First-principles data

Task: estimate the rev-vdW-DF2 result for a two-dimensional structure of niobium molybdenum rhenium sulfide (NbMo2ReS8) (Pm) (2-layer).
Answer: calculated smallest direct gap 1.137 eV

Task: estimate the PBE+U result for BaTiO2S (P4/mmm) (pressurized to 7.5 GPa).
Answer: calculated smallest direct gap 1.138 eV

Q: What does PBE0@PBE give for β-cristobalite silica (I-42d)?
A: The calculated smallest direct gap is 8.391 eV.
When SiO2 (P42/mnm) is measured, the optical gap is 8.75 eV (single crystal, 290 K, optical absorption threshold).

Task: estimate the PBE+D3 result for indium gallium aluminum antimonide (In2GaAlSb4) (Pmm2) (under uniaxial strain of -1% in the [010] direction).
Answer: calculated smallest direct gap 0.350 eV

Q: What does GW (G0W0 from LDA) give for rock-salt sodium bromide ((111) plane strained biaxially by +3%, remaining dimensions unchanged)?
A: The calculated smallest direct gap is 6.367 eV.
As measured, unstrained NaBr (NaCl structure, Fm-3m) has a band gap of 7.5 eV.

Task: estimate the DFT (r2SCAN) result for cubic diamond (carbon) ((001) in-plane biaxial strain of -2%).
Answer: calculated smallest direct gap 5.721 eV
In the lab, unstrained C (diamond, Fd-3m) shows a smallest direct gap of 7.3 eV (Γ25'v to Γ15c).

Task: estimate the GW (G0W0 from PBE) result for B3 zinc oxide ((111) in-plane biaxial strain of +3%).
Answer: calculated smallest direct gap 1.574 eV
In experiments on unstrained ZnO (zinc blende, F-43m), the band gap is 3.27 eV.

Q: What does HSE06@PBE give for cubic zinc selenide?
A: The calculated smallest direct gap is 2.370 eV.
Measurements on it find a band gap of 2.7 eV (bulk).

Q: What does GW (G0W0 from PBEsol) give for PbTiO3 (P4mm)?
A: The calculated smallest direct gap is 3.969 eV.

Task: estimate the HSE06@PBE result for LiBGeO4 (I-4) (+0.8% biaxial strain in the (001) plane).
Answer: calculated smallest direct gap 6.868 eV

Task: estimate the hybrid DFT (HSE06) result for Ga4Ge (R-3m).
Answer: calculated smallest direct gap 0.908 eV

Q: What does GW (G0W0 from PBE) give for matlockite-type SrFBr (under uniaxial strain of -3% in the [110] direction)?
A: The calculated smallest direct gap is 7.453 eV.

Task: estimate the WC result for K2Te (Fm-3m).
Answer: calculated smallest direct gap 2.114 eV

Task: estimate the DFT-PBE result for CaSe (Fm-3m) (on the lattice of PbSe).
Answer: calculated smallest direct gap 2.879 eV
Experiment gives unstrained CaSe (NaCl structure, Fm-3m) a smallest direct gap of 4.9 eV (2 K, at X).

Q: What does revTPSS give for CsBa2AsCl2 (P-6m2) (+2.25% strain along [11-20], no Poisson relaxation)?
A: The calculated smallest direct gap is 1.224 eV.

Q: What does DFT (LDA) give for wurtzite magnesium sulfide (P6_3mc)?
A: The calculated smallest direct gap is 3.346 eV.

Q: What does r2SCAN+rVV10 give for wurtzite indium nitride (P6_3mc) (under uniaxial strain of -1% in the [0001] direction) (remark: doubtful: the gap is so narrow that the bands may be crossed or inverted)?
A: The calculated smallest direct gap is 0.104 eV.
Measurements on unstrained InN (P63mc) find a band gap of 0.7 eV (photoluminescence).

Q: What does HSEsol give for a two-dimensional structure of SnSSe?
A: The calculated smallest direct gap is 1.156 eV.

Q: What does HSE06@PBE give for Li3Sb (lithium antimonide) (Fm-3m) ((001) in-plane biaxial strain of +0.8%)?
A: The calculated smallest direct gap is 2.989 eV.
In the lab, Li3Sb (Fm-3m) shows a smallest direct gap of 3.1 eV (film, optical).

Task: estimate the RPBE result for Ga2AlBP4 (Pm) (-3% biaxial strain in the (001) plane).
Answer: calculated smallest direct gap 0.705 eV

Task: estimate the HSE06@PBE result for CuAu-ordered Ga0.5Al0.5N (P-4m2) ((001) in-plane biaxial strain of -0.5%).
Answer: calculated smallest direct gap 4.195 eV

Task: estimate the HSEsol result for MgZn3S3Se (P3m1).
Answer: calculated smallest direct gap 2.921 eV

Q: What does hybrid DFT (HSE06) give for Ge3Si (P-4m2) (+3% uniaxial strain along [001])?
A: The calculated smallest direct gap is 1.315 eV.

Task: estimate the PBE0 result for MgBe2N2 (P-3m1) (+1% uniaxial strain along [0001], other dimensions held).
Answer: calculated smallest direct gap 6.964 eV

Q: What does optB88-vdW give for yttrium gallium nitride (YGaN2) (P-4m2) (pressurized to 2.5 GPa)?
A: The calculated smallest direct gap is 1.708 eV.

Q: What does DFT-PBEsol give for B2NP (P-4m2)?
A: The calculated smallest direct gap is 0.294 eV.

Q: What does GLLB-SC give for wurtzite aluminum nitride (P6_3mc)?
A: The calculated smallest direct gap is 6.435 eV.
In experiments on AlN (P63mc), the band gap is 6.2 eV (wurtzite, 300 K, direct).

Q: What does B3PW91 give for cubic boron nitride?
A: The calculated smallest direct gap is 10.85 eV.
Experimentally, BN (hexagonal (layered), P63/mmc) has a smallest direct gap of 6.42 eV (film, 300 K, photocurrent excitation spectroscopy).

Q: What does DFT (LDA) give for lithium beryllium antimonide (LiBeSb) (P4/nmm)?
A: The calculated smallest direct gap is 0.873 eV.

Task: estimate the hybrid DFT (HSE06) result for GaP (gallium phosphide) (F-43m) (same cell size and shape as GaAs).
Answer: calculated smallest direct gap 1.801 eV
As measured, unstrained GaP (F-43m) has a smallest direct gap of 2.78 eV (298 K, at zone centre).

Q: What does GW (G0W0 from LDA) give for KF (potassium fluoride) (Fm-3m)?
A: The calculated smallest direct gap is 10.18 eV.
As measured, it has a band gap of 10.7 eV (rocksalt).

Task: estimate the HSE06@PBE result for gamma-silicon nitride (Fd-3m) ((001) in-plane biaxial strain of +0.5%).
Answer: calculated smallest direct gap 4.579 eV
In the lab, unstrained Si3N4 (Fd-3m) shows a band gap of 5.05 eV.